DFT results

At the r2SCAN meta-GGA level, tetragonal BaAg6K4F24 (space group I4, No. 79) shows a volume of 17.4 Å³/atom.

According to r2SCAN+D3(BJ), CsRbNa2Ti2O6 (space group Amm2) (+2.4% uniaxial strain along [100]) has a volume of 15.3 Å³/atom.

At the DFT-LDA level, Au2SnSb2 (space group R-3m) shows a volume of 22.9 Å³/atom.

At the r2SCAN meta-GGA level, half-Heusler IrNbGe shows a volume of 17.9 Å³/atom. Experimentally, IrNbGe (Pnma) has a volume of 15.52 Å³/atom (diffraction).

At the DFT (PBEsol) level, orthorhombic Mg2Hg2S3Se (space group Pmm2, No. 25) shows a volume of 24.7 Å³/atom.

According to r2SCAN+U, hexagonal AlFeBP3O12 (space group P-6, No. 174) has a volume of 11.1 Å³/atom.

According to MS2, cubic PdScP (space group F-43m, No. 216) has a volume of 17.8 Å³/atom.

At the r2SCAN meta-GGA level, tetragonal Tb4Si2O7S3 (space group I41/amd, No. 141) shows a volume of 14.6 Å³/atom. In the lab, Tb4Si2O7S3 (I41/amd) shows a volume of 14.74 Å³/atom (diffraction).

At the HSE06 hybrid DFT level, Li2W2O7 (space group P-1) shows a volume of 12.4 Å³/atom. In the lab, it shows a volume of 12.26 Å³/atom (diffraction).

According to r2SCAN+rVV10, orthorhombic CuClF (space group Pmmn, No. 59) has a volume of 17.4 Å³/atom.

At the r2SCAN meta-GGA level, monoclinic NaRbCsF3 (space group P21/m, No. 11) shows a volume of 20.2 Å³/atom.

According to r2SCAN+rVV10, Rb2PtPo2 (space group Immm) has a volume of 36.6 Å³/atom.

According to r2SCAN meta-GGA, tetragonal Au2SrO2 (space group I41/amd, No. 141) has a volume of 17.5 Å³/atom.

At the rVV10 level, Kr (space group Im-3m) shows a volume of 42.7 Å³/atom.

At the HSE06 hybrid DFT level, MoSi2-type PdTi2 ((110)-plane biaxial strain: +0.75%) shows a volume of 16.0 Å³/atom. In the lab, unstrained PdTi2 (I4/mmm) shows a volume of 16.00 Å³/atom (diffraction).

At the HSE06 hybrid DFT level, orthorhombic Be3MgO4 (space group Pmn21, No. 31) shows a volume of 7.9 Å³/atom.